Task: estimate the r2SCAN+rVV10 result for Ca2Mg4As3P (space group P3m1).
Answer: ρ 3.18 g cm⁻³, formation energy with respect to competing phases 3 meV/atom and atomization energy per atom 3.58 eV atom⁻¹

Task: estimate the r2SCAN+rVV10 result for InGaTe5 (space group I-4).
Answer: wavenumber of the lowest optical phonon at the Γ point 50 1/cm and frequency of the highest optical mode at the Γ point (LO–TO splitting included) 218 1/cm

Q: What does r2SCAN give for orthorhombic Al2ZnSe4 (space group Pmm2, orthorhombic)?
A: The ΔEf is -0.94 eV atom⁻¹.

Task: estimate the r2SCAN result for tetragonal Li4TeO5 (space group I4/m, tetragonal).
Answer: incompressibility 69 GPa

Task: estimate the PBEsol result for rhombohedral AlInN2 (space group R-3m, rhombohedral) (biaxially strained by +1% in the (0001) plane).
Answer: a-axis lattice constant 3.106 Å, unit-cell edge length c 15.22 Å, ρ 6.652 g cm⁻³, mean nearest-neighbour distance 2.152 Å, shortest Al–neighbor distance in the first coordination shell 2.103 Å and largest Al–ligand distance in the first coordination shell 2.103 Å

Q: What does r2SCAN+rVV10 give for monoclinic CaSrRbCl5 (space group P2_1/c, monoclinic)?
A: The ρ is 3.06 g cm⁻³, the formation energy with respect to competing phases is 20 meV/atom and the atomization energy per atom is 4.18 eV atom⁻¹.

Task: estimate the PW91 result for NbTiN2 (space group P4/nmm) (remark: doubtful: it includes the strain energy of another functional's geometry).
Answer: ΔEf -1.31 eV atom⁻¹

Task: estimate the r2SCAN+U result for orthorhombic VF2 (space group Pbcn, orthorhombic).
Answer: ΔEf -2.99 eV atom⁻¹

Task: estimate the r2SCAN+rVV10, from the optical spectrum result for Sr2Ca3In2N3 (space group Cmmm) (wavelength: 1064, thickness: 10).
Answer: plasma frequency of the conduction electrons 2.41 eV

Q: What does PBE give for CsCl-type RbCl (biaxially strained by +0.5% in the (110) plane)?
A: The energy relative to the unstrained structure is 0.152 meV/atom and the average in-plane normal stress (+ tensile, − compressive) is 0.150 GPa.

Task: estimate the HSE06 result for LiAgTe (space group F-43m).
Answer: calculated min. direct gap 1.65 eV

Q: What does PET-MAD-S 1.6 (machine-learned potential) give for hcp Re (space group P6_3/mmc, hexagonal) (+3% equibiaxial strain in (10-10), other strain components zero) (remark: without LO-TO splitting)?
A: The ω_max(Γ) is 121 1/cm.

Task: estimate the r2SCAN+U result for CoVO(AsO4) (space group C2/c).
Answer: magnetization M 0.62 μB per atom

Task: estimate the optB88-vdW result for a sheet of monoclinic Bi3SbSeTe5 (space group Cm, monoclinic) (1L nanosheet) (remark: doubtful).
Answer: CBM depth below vacuum 4.33 eV

Task: estimate the r2SCAN result for cubic AlIrMgLi (space group F-43m, cubic).
Answer: ρ 7.20 g cm⁻³, formation energy with respect to competing phases -5 meV/atom, atomization energy per atom 4.09 eV atom⁻¹ and DOS at the Fermi level 0.31 per eV per atom

Task: estimate the r2SCAN result for monoclinic CoAgLiF6 (space group Pc, monoclinic).
Answer: ΔEf -2.10 eV atom⁻¹

Q: What does PBEsol+D3(BJ) give for trigonal GaBP2 (space group P3m1, trigonal)?
A: The frequency of the lowest Γ-point optical mode (negative values denote imaginary frequencies) is 103.1 1/cm.

Q: What does PET-OMat-S (machine-learned potential) give for trigonal Zr2HfCN2 (space group P-3m1, trigonal)?
A: The frequency of the lowest Γ-point optical mode (negative values denote imaginary frequencies) is 101.2 1/cm.

Task: estimate the PBE result for griceite (LiF) (biaxially strained by +1% in the (111) plane).
Answer: average volume per atom 8.7 Å³/atom
When unstrained LiF (Fm-3m) is measured, the volume is 8.17 Å³/atom (diffraction).

Q: What does r2SCAN+rVV10 give for cubic PtCaSi (space group P2_13, cubic)?
A: The ρ is 6.91 g cm⁻³, the formation energy with respect to competing phases is -30 meV/atom, the atomization energy per atom is 5.43 eV atom⁻¹ and the DOS at the Fermi level is 0.18 per eV per atom.

Q: What does r2SCAN give for alpha-NbO5P?
A: The ρ is 4.00 g cm⁻³ and the atomization energy per atom is 6.12 eV atom⁻¹.

Q: What does PBEsol give for orthorhombic Ca3LaB3O9 (space group Ama2, orthorhombic)?
A: The ρ is 3.59 g cm⁻³.

Q: What does LDA (VWN) give for hexagonal AuScGe (space group P6_3mc, hexagonal) (remark: doubtful)?
A: The density of states within about 0.2 eV of the Fermi energy is 0.186 states/eV per atom.

Task: estimate the r2SCAN+rVV10 result for YGeTe3 (space group R-3).
Answer: ΔEf -0.88 eV atom⁻¹